First-principles data

[PBEsol] aluminium antimonide (R-3m), under an applied pressure of 6 GPa: cell volume per atom = 21 Å³/atom [observed: AlSb (F-43m) at ambient pressure: volume 28.86 Å³/atom (diffraction)]
[r2SCAN] CaRhSi (P21/c): cell volume per atom = 19 Å³/atom
[r2SCAN] Ir3Sn4 (R-3m): cell volume per atom = 20 Å³/atom
[PET-MAD-S 1.6 (machine-learned potential)] Ta4Nb3W (P4/mmm), +1.6% uniaxial strain along [100]: cell volume per atom = 18 Å³/atom